Simulation summary

Q: What does DFT (LDA) give for an ultrathin sheet of GaGeSe (R-3m) (1L)?
A: The cleavage energy is 0.16 J/m².

Q: What does DFT-r2SCAN give for orthorhombic copper germanium selenide (Imm2)?
A: The elastic constant (C11) is 104 GPa, the elastic constant (C12) is 36.5 GPa, the elastic constant (C13) is 60.8 GPa, the elastic constant (C22) is 118 GPa, the elastic constant (C23) is 51.4 GPa and the elastic constant (C33) is 89.8 GPa.

Q: What does r2SCAN with HSE06 band edges give for Nd on Ca's site in CaAg2O4 (I41/a) (in equilibrium with the phases into which the crystal would decompose) (remark: further charges may be stable)?
A: The formation energy with Fermi level in mid gap is -0.92 eV.

Task: estimate the DFT-PBEsol result for Sc2AsSb (Imma).
Answer: volume 22.2 Å³ per atom

Task: estimate the r2SCAN with HSE06 band edges result for F vacancy in α-AlF3 (R-3c).
Answer: transition level above valence band (+1/0) 7.34 eV, transition level below conduction band (+1/0) 3.17 eV, transition level above valence band (0/-1) 8.01 eV and transition level below conduction band (0/-1) 2.50 eV

Q: What does r2SCAN+rVV10 give for an I-43d Y2C3(100)/Fm-3m Cu(100) junction?
A: The work of separation is 2.08 J/m², the shortest distance across is 2.00 Å and the contact potential is -1.20 eV.

Q: What does rVV10 give for CO2 (carbon dioxide) (Pbcn) (at p = 6 GPa)?
A: The volume is 11.0 Å³ per atom.
When CO2 (Pa-3) at ambient pressure is measured, the volume is 14.82 Å³/atom (150 K, diffraction).

Task: estimate the DFT-r2SCAN result for a random solid solution of Ba0.5Sr0.5Cu2O2 (I41/amd).
Answer: volume 15.5 Å³ per atom

Q: What does DFT-HSE06 give for Tl6TeS2 (P31m)?
A: The calculated band gap is 1.26 eV.

Task: estimate the DFT-r2SCAN result for LaCoGa5 (P4/mmm).
Answer: elastic constant C33 166.5 GPa, elastic constant C44 49.41 GPa, Poisson's ratio (Hill average) 0.234, longitudinal speed of sound in a polycrystal 4.751 km/s, transverse speed of sound in a polycrystal 2.801 km/s and elastic Debye temperature 349.6 K

Task: estimate the DFT-r2SCAN result for amorphous 45.8ZrO2·19.6Ta2O5·23.5HfO2·11.1La2O3 (remark: a learned potential made the glass).
Answer: static dielectric constant 21.291

Task: estimate the DFT-r2SCAN result for the (100) Y3Au surface (Pnma) (terminated by Y over Au).
Answer: surface energy 1.10 J/m²

Q: What does r2SCAN+rVV10 give for C2H2Cs2N10 (P212121)?
A: The nearest neighbours (N–H) is 1.02 Å, the nearest neighbours (N–N) is 1.30 Å, the nearest neighbours (C–N) is 1.33 Å and the nearest neighbours (Cs–N) is 3.09 Å.

Q: What does DFT-r2SCAN give for LiInSnF6 (P-31c)?
A: The calculated least direct gap with spin-orbit coupling is 3.85 eV.

Q: What does DFT-r2SCAN give for Ga4Se3S5 (P1) (-1.2% biaxial strain in the (001) plane)?
A: The lowest optical phonon at the zone centre (negative if imaginary) is 53.34 cm⁻¹, the mean electronic relative permittivity is 6.306 and the long-wavelength refractive index (mean over directions) is 2.511.

Q: What does r2SCAN+rVV10 give for Tl2BaThI8 (P2/m)?
A: The mean Bader charge (Tl) is 0.61 e, the mean Bader charge (Ba) is 1.52 e, the mean Bader charge (Th) is 2.25 e and the mean Bader charge (I) is -0.62 e.